Compound, Symmetry, Case, Theory, Remark, Result, expt.
Ag2HgTcF8, P2/m, -, r2SCAN shifted to the HSE06 gap, -, threshold energy for direct absorption of 1 per micrometer 3.40 eV; calculated absorption onset energy minus bandgap 0.56 eV; threshold energy for direct absorption of 10 per micrometer 4.02 eV; direct optical absorption coefficient α at λ = 589 nm 0.00 per μm; theoretical maximum power conversion efficiency of a 0.5 μm thick solar cell from direct absorption 1.8 %, -
Ga₀.₈₇₅In₀.₁₂₅As/GaSb₀.₁₂₅As₀.₈₇₅ grown on GaAs(001), -, -, HSE06 + SOC, -, barrier height for electrons going from Ga0.875In0.125As to GaSb0.125As0.875 0.115 eV; barrier height for holes going from Ga0.875In0.125As to GaSb0.125As0.875 -0.148 eV; calculated bandgap of Ga0.875In0.125As 1.089 eV; calculated bandgap of GaSb0.125As0.875 1.057 eV, -
AgHg2GaO4, I-42m, -, HISS, -, mean atomic volume 15 Å³/atom, -
P1 Pd8 Ti2, "Immm, orthorhombic", -, r²SCAN, -, ρλ along the worst axis 70.5 ×10⁻¹⁶ Ω m², -
Ag1 Fe2 I8 Tl1, "C2/m, monoclinic", -, r2SCAN+U+rVV10, -, occupied Fe 3d band centre relative to the VBM -5.72 eV; occupation n_5p per I atom 5.4; occupied I 5p band centre relative to the VBM -1.85 eV, -
Ag1 Cl6 Rb1 Sb1, "P312, trigonal", -, r2SCAN+rVV10, -, occupation n_5p per Sb atom 2.0; occupation n_3p per Cl atom 5.5; occupied Cl 3p band centre relative to the VBM -2.83 eV, -
C6 Cs2 Fe1 Mg1 N6, "Fm3̄m, cubic", negative charge carriers (e⁻), r2SCAN + SOC, -, thermopower S with 1e+18 carriers/cm³ at room temperature -717 μV/K; thermopower S with 1e+19 carriers/cm³ at room temperature -520 μV/K; thermopower S with 1e+20 carriers/cm³ at room temperature -328 μV/K; thermopower S with 1e+21 carriers/cm³ at room temperature -164 μV/K, -
Cs1 Ga2 H8 Rb1, "R3̄m, rhombohedral", -, r²SCAN, -, electron mass m* in the basal (ab) plane 0.61 mₑ; m_e* along c 0.60 mₑ, -
Ru2W3C2N3, P-6m2, -, MACE-MPA-0 (machine-learned potential), -, elastic constant C11 496.6 GPa; elastic constant C12 244.5 GPa; elastic constant C13 185.3 GPa; elastic constant C33 622.0 GPa; elastic constant C44 -4.01 GPa, -
Au3AgZn4, R-3m, -, r²SCAN, -, lowest zone-center optical phonon frequency (negative if imaginary) 38.90 cm⁻¹, -
amorphous Hf2Si2O5N2, -, "Ge on Si's site, mean over sites", HSE06, this method failed its lab check in oxides; a learned potential made the glass; the carrier often lies away from the defect, donor level (1+/0) above E_v 0.58 eV; donor level (1+/0) below E_c 3.80 eV, -
NiInCr4S8, F-43m, -, r²SCAN, -, magnetic moment per atom 0.0 μB per atom, -
I4/mmm WSi2(001) on Cmcm SnSe(010), -, -, r2SCAN+rVV10, -, closest atomic contact across the interface 2.37 Å; interface dipole potential 0.76 eV, -
Cu1 O6 P2, "C2/c, monoclinic", -, HSE06, -, largest magnitude of the magnetisation integrated over one Cu-centred atomic sphere 0.81 Bohr magnetons, -
Cl1 Ir1 Se1, "P3m1, trigonal", -, r2SCAN+rVV10, -, mean net atomic charge of Ir from Bader analysis 0.44 e; mean net atomic charge of Se from Bader analysis 0.02 e; mean net atomic charge of Cl from Bader analysis -0.46 e, -
Cr1 F6 Gd1, "R3̄, rhombohedral", -, r2SCAN+U, -, mean atomic volume 15 Å³/atom, -
Be2 S4 Si1, "I4̄, tetragonal", -, r2SCAN+rVV10, -, magnetic moment per atom 0.0 μB per atom, -
Nb3 Sb2 Te5, "I4̄3m, cubic", "Te-site P (PTe) (4-fold site), substitution level 1/20", HSE06, -, substitution energy E_sub 1.6 eV, -
Ru(0001) grown on Mn₂Au(110), -, -, r2SCAN+rVV10, -, work of separation 4.42 J/m^2; closest atomic contact across the interface 2.67 Å; contact potential 0.338 eV, -
Al2 Zn13, "R3̄m, rhombohedral", -, r²SCAN, -, elastic modulus c11 113 GPa; elastic modulus c12 61.0 GPa; elastic modulus c13 44.3 GPa; elastic modulus c33 140 GPa; elastic modulus c44 24.3 GPa; elastic modulus c14 11.1 GPa, -
VB3, R-3m, -, PBEsol, -, lowest zone-center optical phonon frequency (negative if imaginary) 309.5 cm⁻¹, -
Cd1 O3 V1, "Pnma, orthorhombic", T/K = 600, r2SCAN+U, -, median mean free path of heat carriers 8.3 nm; median heat-carrier speed 2.3 km s⁻¹; median heat-carrier lifetime 3.5 ps, -
Am1 Cl6 Na3, "R3, rhombohedral", -, HSE06, -, calculated energy gap 3.1 eV, -
Mo1 Ta2 Ti1, "F4̄3m, cubic", -, PBEsol, without LO-TO splitting, highest phonon wavenumber at q = 0 (without LO–TO splitting) 230 cm⁻¹, -
Ag2 Mg1 Y1, "P4/mmm, tetragonal", -, r²SCAN, -, elastic constant C13 59.21 GPa; elastic constant C33 101.8 GPa; elastic constant C44 31.07 GPa; Poisson's ratio ν_H in the Hill approximation 0.332; polycrystalline P-wave velocity 3.946 km s⁻¹; polycrystalline transverse sound velocity 1.977 km s⁻¹, -
chalcopyrite ZnSiAs₂, -, -, PBEsol+D3(BJ), -, calculated energy gap 1.2 eV, band gap = 1.7 eV
Re14RuOs, P-6m2, -, r²SCAN, -, calculated density 20.65 g/cm³; decomposition energy ΔE_d (compound minus competing phases) 1 meV/atom; cohesion energy 7.53 eV/atom; DOS at the Fermi level 0.76 per eV per atom, -
Ga1 In1 Sc1 Y1, "P4mm, tetragonal", -, HISS+SOC, -, calculated energy gap 0.0 eV, -
cubic Sc2O3, Ia-3, "O and Sc on each other's sites, charge: 0", r²SCAN, "ends as another defect, in which an exchanged atom lies far from the site that it was given", energy cost of swapping two nearby atoms 15.48 eV, -
MgAl₂O₄(110)/Ga₂AsP(100) [zincblende (110)], -, -, r2SCAN+rVV10 with HSE06 band edges, -, barrier height for holes going from MgAl₂O₄ to Ga₂AsP -3.87 eV; barrier height for electrons going from Ga₂AsP to MgAl₂O₄ 1.64 eV, -
As3 Au1 La2 Pd4, "P4̄m2, tetragonal", -, r²SCAN, -, occupation n_5d per Au atom 9.7; occupied Au 5d band center relative to the Fermi level -4.59 eV; occupation n_4s per As atom 1.6; occupied As 4s band center relative to the Fermi level -11.54 eV; occupation n_4p per As atom 3.6; occupied As 4p band center relative to the Fermi level -3.68 eV, -
N1 Ti4 V1, "Cmc2₁, orthorhombic", -, r2SCAN + SOC, -, m_orb(V) for M ∥ c -0.024 Bohr magnetons; V orbital magnetic moment (spin quantization axis along a) -0.023 Bohr magnetons, -